Computed values

When an ultrathin sheet of MnFeCl4 (C2/m) (2L) is calculated with rev-vdW-DF2+U (remark: doubtful: it includes the strain energy of another functional's geometry), the cleavage energy is 0.21 J/m².

When Na2MgTiS4 (I-4) is calculated with r2SCAN+rVV10, the volume is 24.6 Å³ per atom.

When LiAg2Ge (Fm-3m) is calculated with GGA-PBE, the net moment is 0.00 μB per atom.

When ZrAuAl (F-43m) is calculated with PBEsol, quasi-harmonic to first order, the mean linear thermal expansion at 300 K by PBEsol is 7.6 10⁻⁶/K, the mean linear thermal expansion from 300 to 1000 K by PBEsol is 8.0 10⁻⁶/K and the mean Grüneisen parameter at 300 K by PBEsol is 1.52.

When NaLiY2Te4 (Imma) is calculated with r²SCAN, the density is 4.91 g/cm³, the energy above competing phases is 7 meV/atom and the cohesive energy is 4.05 eV/atom.

We ran GGA-PBE on Cu substituting for Al (Cu(Al)) in B2 AlRh (Pm-3m) (1 in every 16 substituted) and found that its substitution energy is 1.34 eV.

We ran r²SCAN on Na4Be2O(BO3)2 (C2) and found that its volume is 9.9 Å³ per atom.

When KLi2LaF6 (P4/mmm) is calculated with r²SCAN, the volume is 11.7 Å³ per atom.

We ran r2SCAN+U on Ar2SrMoF6 (Fm-3m) (remark: the magnetic order is undecided) and found that its largest atomic moment is 1.11 μB, its magnetisation is 0.00 T and its lead of parallel spins over the best other order is 0.0 meV per magnetic atom.

We ran r²SCAN on NaTeO3 (R3) and found that its volume is 12.6 Å³ per atom.

We ran r²SCAN on Mn2Os (Pnma) and found that its density is 12.18 g/cm³, its cohesive energy is 4.90 eV/atom and its states at Fermi level is 0.87 per eV per atom.

When FeCuBe2 (P4/mmm) is calculated with r²SCAN, the largest atomic moment is 2.35 μB, the magnetisation is 0.00 T, the size of the spin polarisation at Fermi level is 0.0 % and the lead of parallel spins over the best other order is -13.7 meV per magnetic atom.

When MnAl4O7 (C2/c) is calculated with PBE+U, the energy of formation is -3.20 eV per atom.

When Pa2VO6 (C2/m) is calculated with r2SCAN+rVV10, the net moment is 0.00 μB per atom.

When BaCuF4 (R-3) is calculated with GGA-PBE, the calculated least direct gap is 0.95 eV.

When K2PtI6 (P4/mnc) is calculated with mBJ, the calculated excess of the least direct gap over the band gap in mBJ is 0.02 eV.

We ran PBE+D3(BJ) on a neutral In monovacancy (V(In)) in ordered In0.5Ga0.5AlO3 (R3) (40-atom host supercell) and found that its calculated widest gap near the Fermi level is 2.595 eV and its calculated gap between filled and empty levels is 0.069 eV.

We ran MACE-MPA-0 (machine-learned potential) on TiAl2Ru3 (P4/mmm) and found that its bulk modulus is 204 GPa.

We ran HSE (33% exact exchange) on c-GaN with 10^16 cm⁻³ of Mg incorporated during growth (850 °C, anion share 0.9, 10^0 bar hydrogen) and a subsequent anneal at 590 °C (remark: hydrogen from H2 or its compound with the anion, whichever gives it the lower chemical potential) and found that its acceptor level is 0.351 eV.

When Tl3LuF6 (P21/c) (non-spin-polarized) is calculated with GGA-PBE, the calculated band gap is 4.21 eV.

When LaPCl (P21/c) is calculated with r2SCAN+rVV10, the energy above competing phases is 81 meV/atom.

When KH4F5 (I41/a) is calculated with HSE, the calculated band gap is 10.03 eV.

When Cl substituting for S (site 1 of 2) in ReSSe (P-1) (8.33% Cl) is calculated with GGA-PBE, the calculated widest gap near the Fermi level is 1.010 eV and the calculated gap between filled and empty levels is 0.000 eV. When undoped ReSSe (alloy, P-1) is measured, the optical gap is 1.39 eV (exciton peak in optical absorption).

When LaNiBe4 (P-6m2) is calculated with r2SCAN+rVV10, the energy of formation is -0.02 eV per atom.

When titanium hydride (I4/mmm) (with the lattice vectors of HfH2) is calculated with GGA-PBEsol, the mean distance to the nearest neighbour is 2.028 Å and the mean distance from the Ti site to its 8 nearest neighbours is 2.028 Å.

We ran r²SCAN on TlCuHfS3 (Cmcm) and found that its electronic permittivity is 9.01.

We ran r2SCAN+rVV10 on Tl3(NO3)Br2 (Amm2) and found that its density is 6.98 g/cm³, its energy above competing phases is 22 meV/atom and its cohesive energy is 3.35 eV/atom.

We ran GGA-PBE on LaNiBN (P4/nmm) and found that its energy of formation is -0.94 eV per atom.

We ran a learned potential, on a structure that the potential relaxed and DFT didn't on Cs2LiCuF5 (C2/c) and found that its volume by a learned potential, on a structure that it relaxed and DFT didn't is 18.55 Å³ per atom, its formation energy by a learned potential, on a structure that it relaxed and DFT didn't is -2.562 eV per atom and its energy above rivals by a learned potential, on a structure that it relaxed and DFT didn't is 135 meV per atom.

When BaNbO2N (Pmc21) is calculated with HSE, the volume is 14.4 Å³ per atom.

We ran PET-OMat-S (machine-learned potential) on TiWVC (P63mc) (remark: without LO-TO splitting) and found that its top optical phonon is 664 cm⁻¹.

We ran GGA-PBEsol on ZrScN2 (Pmmn) (2 + 2 superlattice) and found that its volume is 11.4 Å³ per atom.